CrK2H2F8 [#14]
functional: r2SCAN+U
bulk modulus divided by modulus of rigidity: 1.58
longitudinal wave velocity: 3.65 km/s
transverse acoustic velocity: 2.14 km/s
Debye velocity: 2.37 km/s
Debye temperature θ_D: 296 K
glass limit of κ_lat: 0.78 W/m·K

AuCaAs [#194]
functional: r2SCAN meta-GGA
average self-force constant of Ca: 51 N/m
average self-force constant of Au: 85 N/m
average self-force constant of As: 112 N/m

IrUSi [#62]
functional: r2SCAN meta-GGA
bulk modulus B_0: 161 GPa

NiTi2Ge2 [#194]
functional: r2SCAN meta-GGA
average volume per atom: 15.2 Å3/atom

Rh2B [#58]
functional: DFT (PBEsol)
E_form: -0.27 eV atom⁻¹

PuGe2 [P6/mmm]
functional: HSE06 hybrid DFT
remark: not the ground state; doubtful: the cell isn't fully relaxed; without LO-TO splitting
highest-frequency Γ mode without LO–TO splitting: 186 1/cm

Ag4Si [#65]
functional: r2SCAN meta-GGA
electron-phonon coupling constant λ: 0.529
conduction-electron mean free path at room temperature: 8.745 nm

Ga8AgY2 [#123]
functional: r2SCAN meta-GGA
distance between the nearest silver and gallium atoms: 2.63 Å
nearest-neighbour Ga–Ga distance: 2.92 Å
distance between the nearest yttrium and gallium atoms: 2.98 Å

Mn5NbTa4 [#123]
functional: r2SCAN meta-GGA
shear modulus: 125 GPa
Young's modulus (Y): 320 GPa
Poisson's ratio: 0.29
mass per unit volume: 12.8 g cm⁻³
K: 250 GPa
universal anisotropy: 0.54

AgK2SbS4 [#34]
functional: r2SCAN+rVV10
m*_DOS (electrons): 0.49 m_e
N_c at room temperature: 8.5e+18 per cm³
E_CB2 − E_CB1: 0.10 eV
effective mass of holes: 0.77 m_e
hole DOS effective mass: 1.2 m_e
effective valence band density of states (300 K): 3.1e+19 per cm³

AuCu4Sr2Sb3 [#115]
functional: r2SCAN meta-GGA
density of electronic states at ε_F: 0.26 per eV per atom

LiF(100) on BeTe(100)
functional: r2SCAN+rVV10 with HSE06 band edges
valence band offset ΔE_v (positive if lower in BeTe): -6.85 eV
conduction band offset ΔE_c (positive if lower in BeTe): 2.62 eV

HfAsTe [#71]
functional: r2SCAN+D4
shear modulus: 67 GPa
Young's modulus (Y): 162 GPa

PtV5 [#65]
functional: DFT (PBEsol)
average volume per atom: 13.2 Å3/atom

H2AsPZrO6 [P3]
functional: DFT-LDA
E_form: -2.09 eV atom⁻¹

InNbO4 (indium orthoniobate) [#63]
functional: r2SCAN meta-GGA
remark: without LO-TO splitting
highest-frequency Γ mode without LO–TO splitting: 902 1/cm
experiment: InNbO4 (P2/c): highest zone-centre phonon = 817 cm⁻¹ (powder, Raman spectroscopy)

InGaZnO4 (indium gallium zinc oxide) [#10], Va_Ga–Sn_Ga, alloy with ordered site occupancy
functional: PBE0
metastable trap level E_t − E_v (-/2-): 1.67 eV

GaCoHf4 [#216]
functional: r2SCAN meta-GGA
net spin moment: 0.00 μB per atom

C18H20CoN4O6 [#2]
functional: r2SCAN+rVV10
Co-site V_zz: -13.2 ×10²¹ V/m²
asymmetry parameter of the electric field gradient at Co: 0.82
Co quadrupolar coupling magnitude: 134 MHz
Co NQR frequency ν_NQR (highest line): 26.7 MHz

RuCuSrO5 [#15]
functional: r2SCAN+U
E_form: -1.54 eV atom⁻¹

AuV2Ge [#123]
functional: r2SCAN meta-GGA
net spin moment: 0.00 μB per atom

TiNb2MoAs4 [Pm]
functional: r2SCAN meta-GGA
average volume per atom: 17.4 Å3/atom

RuCoSb4 [#10]
functional: r2SCAN meta-GGA
Ru-site V_zz: 15.0 ×10²¹ V/m²
asymmetry parameter of the electric field gradient at Ru: 0.80
Ru quadrupolar coupling magnitude: 167 MHz
Ru NQR frequency ν_NQR (highest line): 45.7 MHz
Co-site V_zz: -1.29 ×10²¹ V/m²
asymmetry parameter of the electric field gradient at Co: 0.41

Al20Ti2Pr [#227], (111)-oriented surface, Pr-terminated, with 3 Al beneath and, on the other side, terminated by 3 Al, with 3 Al and 6 Al beneath
functional: r2SCAN meta-GGA
average surface energy: 1.13 J/m2
azimuthally averaged mean surface stress (tensile > 0): 2.0 N/m

ZnCdS2 [#8]
functional: r2SCAN meta-GGA
remark: signs depend on the cell's orientation
SHG coefficient d11: 13.6 pm/V
SHG coefficient d32: -10.9 pm/V
SHG coefficient d13: -8.45 pm/V
SHG coefficient d33: 7.41 pm/V
SHG coefficient d31: 5.76 pm/V
SHG coefficient d12: -5.23 pm/V

BeCd3Se4 [#215], electrons in the conduction band
functional: HSE06 + spin-orbit coupling
max. power factor/τ (T = 300 K): 1.5 ×10¹⁰ W/(m K² s)
max. power factor/τ (T = 600 K): 4.2 ×10¹⁰ W/(m K² s)
max. power factor/τ (T = 900 K): 7.6 ×10¹⁰ W/(m K² s)

Sc4SiS2 [Cmcm], (001) surface, ending in half a plane of Sc over S, Sc and ScSi
functional: r2SCAN meta-GGA
workfunction: 3.60 eV

TaAs (tantalum monoarsenide) [#109]
functional: r2SCAN meta-GGA
elastic constant C11: 316 GPa
elastic constant C12: 155 GPa
elastic constant C13: 125 GPa
elastic constant C33: 263 GPa
elastic constant C44: 99.3 GPa
elastic constant C66: 185 GPa

TiZrO2 [#150]
functional: PBEsol+DMFT
largest screened d-shell local moment in the paramagnetic phase: 0.047 μB
largest instantaneous d-electron local moment: 1.463 μB
QP mass enhancement: 1.176

tetragonal SrTiO3 [I4/mcm], holes
functional: r2SCAN + spin-orbit coupling
max. power factor/τ (T = 300 K): 33 ×10¹⁰ W/(m K² s)
max. power factor/τ (T = 600 K): 69 ×10¹⁰ W/(m K² s)
max. power factor/τ (T = 900 K): 90 ×10¹⁰ W/(m K² s)

Re(0001)/ML GaS junction
functional: r2SCAN+rVV10
work per unit area to rigidly separate the interface: 1.10 J/m2
interlayer distance: 2.36 Å
WF of the contact: 5.09 eV
change in vacuum level upon adsorption of the 2D material: -0.797 eV

rhodochrosite (MnCO3) [R-3c]
functional: r2SCAN0
orientation-averaged shear modulus G: 50.2 GPa
effective isotropic Young modulus Y: 132 GPa
isotropic Poisson's ratio: 0.312
C11: 230 GPa
C12: 97.8 GPa
C13: 78.8 GPa
experiment: C11 = 224 GPa (Brillouin scattering), C12 = 93 GPa (Brillouin scattering), C13 = 76 GPa (Brillouin scattering)